Crystal, Space group, System, Theory, Result, experiment
monoclinic CoHf2Sb, P21/m, -, r²SCAN, distance to the convex hull 102 meV atom⁻¹; E_coh per atom 5.48 eV per atom; electronic density of states at the Fermi level N(E_F) 0.50 per eV per atom; γ_band 4.76 mJ/(mol K²); crystal density 11.55 g/cm³; spin-orbit-corrected formation energy per atom -0.484 eV per atom, -
ScZr3In4, P4/mmm, -, r²SCAN, distance to the convex hull 0.0 meV atom⁻¹; E_coh per atom 4.30 eV per atom; electronic density of states at the Fermi level N(E_F) 0.56 per eV per atom; γ_band 10.64 mJ/(mol K²); crystal density 7.34 g/cm³, -
rhombohedral calcium cyanate (CaC2O2N2), R3c, -, r²SCAN, "C_V,m at 50 K 16.1 J/(mol K); C_V,m at 100 K 41.3 J/(mol K); C_V,m at 200 K 73.5 J/(mol K); C_V,m at 298 K 95.2 J/(mol K); C_V,m at 600 K 135.8 J/(mol K); C_V,m at 1000 K 156.8 J/(mol K)", -
orthorhombic Sn2Cu3Pd2Co, Pmmm, -, PBEsol+DMFT, Sommerfeld parameter γ 24.096 mJ/(mol K²), -
hexagonal Ni2Nd2GeSi, P-6m2, -, PBEsol+DMFT, Sommerfeld parameter γ 25.446 mJ/(mol K²), -
tetragonal Ga4Rh5Ta, P4/mmm, -, r²SCAN, distance to the convex hull 16 meV atom⁻¹; E_coh per atom 5.36 eV per atom; electronic density of states at the Fermi level N(E_F) 0.33 per eV per atom; γ_band 7.8 mJ/(mol K²); crystal density 11.63 g/cm³; spin-orbit-corrected formation energy per atom -0.705 eV per atom, -
rhombohedral CdK6F12, R-3, -, r²SCAN, distance to the convex hull 46 meV atom⁻¹; E_coh per atom 3.15 eV per atom; electronic density of states at the Fermi level N(E_F) 0.52 per eV per atom; γ_band 23.4 mJ/(mol K²); crystal density 2.61 g/cm³, -
tetragonal AlNb3Ti4, P4/mmm, -, r²SCAN, distance to the convex hull 58 meV atom⁻¹; E_coh per atom 5.30 eV per atom; electronic density of states at the Fermi level N(E_F) 1.00 per eV per atom; γ_band 18.80 mJ/(mol K²); crystal density 5.99 g/cm³, -
Sc4Ag3Sn, P4/mmm, -, r²SCAN, distance to the convex hull 45 meV atom⁻¹; E_coh per atom 3.89 eV per atom; electronic density of states at the Fermi level N(E_F) 0.76 per eV per atom; γ_band 14.24 mJ/(mol K²); crystal density 6.26 g/cm³; spin-orbit-corrected formation energy per atom -0.392 eV per atom, -
Ag2Al3, P-1, -, r²SCAN, distance to the convex hull 54 meV atom⁻¹; E_coh per atom 3.28 eV per atom; electronic density of states at the Fermi level N(E_F) 0.31 per eV per atom; γ_band 3.70 mJ/(mol K²); crystal density 6.00 g/cm³, -
orthorhombic Ce2S3F, Ibam, -, r²SCAN, distance to the convex hull 83 meV atom⁻¹; E_coh per atom 5.58 eV per atom; electronic density of states at the Fermi level N(E_F) 1.65 per eV per atom; γ_band 23.34 mJ/(mol K²); crystal density 4.63 g/cm³, -
La3Cu2Zn4, C2/m, -, r²SCAN, distance to the convex hull 35 meV atom⁻¹; E_coh per atom 3.13 eV per atom; electronic density of states at the Fermi level N(E_F) 0.62 per eV per atom; γ_band 13.05 mJ/(mol K²); crystal density 6.81 g/cm³, -
V3C2N, Immm, +0.5% biaxial strain in the (001) plane, PBEsol+DMFT, Sommerfeld parameter γ 11.898 mJ/(mol K²), -
Ir3Pt2Pd, P-1, -, PBEsol+DMFT, Sommerfeld parameter γ 17.034 mJ/(mol K²), -
orthorhombic Sn3Rh2Ba3, Cmcm, -, r²SCAN, distance to the convex hull 78 meV atom⁻¹; E_coh per atom 3.99 eV per atom; electronic density of states at the Fermi level N(E_F) 0.67 per eV per atom; γ_band 12.64 mJ/(mol K²); crystal density 6.69 g/cm³; spin-orbit-corrected formation energy per atom -0.640 eV per atom, -
Ag2Au5Zn4, P-1, -, r²SCAN, distance to the convex hull 85 meV atom⁻¹; E_coh per atom 2.72 eV per atom; electronic density of states at the Fermi level N(E_F) 0.26 per eV per atom; γ_band 6.7 mJ/(mol K²); crystal density 12.74 g/cm³; spin-orbit-corrected formation energy per atom -0.107 eV per atom, -
orthorhombic SnGaAg, Imm2, -, r²SCAN, distance to the convex hull 98 meV atom⁻¹; E_coh per atom 2.90 eV per atom; electronic density of states at the Fermi level N(E_F) 0.27 per eV per atom; γ_band 1.92 mJ/(mol K²); crystal density 7.54 g/cm³; spin-orbit-corrected formation energy per atom 0.093 eV per atom, -
trigonal Ga2NbZr3C2, P3m1, -, PBEsol+DMFT, Sommerfeld parameter γ 7.128 mJ/(mol K²), -
MnRh3, Pm-3m, -, r²SCAN, distance to the convex hull 6 meV atom⁻¹; E_coh per atom 5.11 eV per atom; electronic density of states at the Fermi level N(E_F) 1.02 per eV per atom; γ_band 9.60 mJ/(mol K²); crystal density 11.01 g/cm³, -
monoclinic CaGeP2O8, C2/c, -, r²SCAN, equilibrium volume at room temperature 11.70 A^3/atom; theoretical density at a temperature of 300 K 3.58 g/cm³; B_static 82 GPa; K(T = 0 K) 79 GPa; K(T = 300 K) 77 GPa; isobaric heat capacity at room temperature 194 J/(mol K), "volume = 11.48 Å³/atom (293 K, diffraction)"
tetragonal GaCu3S4, I-42m, -, "r2SCAN, harmonic", r2SCAN ratio of the top to the bottom of the first phonon gap (1 if gapless) 1.45; r2SCAN zero-point vibrational energy 39.6 meV atom⁻¹; r2SCAN vibrational entropy at 298 K 235.2 J/(mol K), -
Na2PbO2, Pbcn, -, r²SCAN, S_vib(50 K) 18.5 J/(mol K); S_vib(100 K) 49.5 J/(mol K); S_vib(200 K) 104.0 J/(mol K); S_vib(298 K) 145.0 J/(mol K); S_vib(600 K) 226.0 J/(mol K); S_vib(1000 K) 288.5 J/(mol K), -
orthorhombic CrBiCa2O6, Cmc21, -, r2SCAN+U, "C_V,m at 50 K 37 J/(mol K); C_V,m at 100 K 93 J/(mol K); C_V,m at 200 K 163 J/(mol K); C_V,m at 298 K 197 J/(mol K); C_V,m at 600 K 232 J/(mol K); C_V,m at 1000 K 243 J/(mol K)", -
tetragonal Ni2BaP2, I4/mmm, -, PBEsol+DMFT, Sommerfeld parameter γ 8.900 mJ/(mol K²), -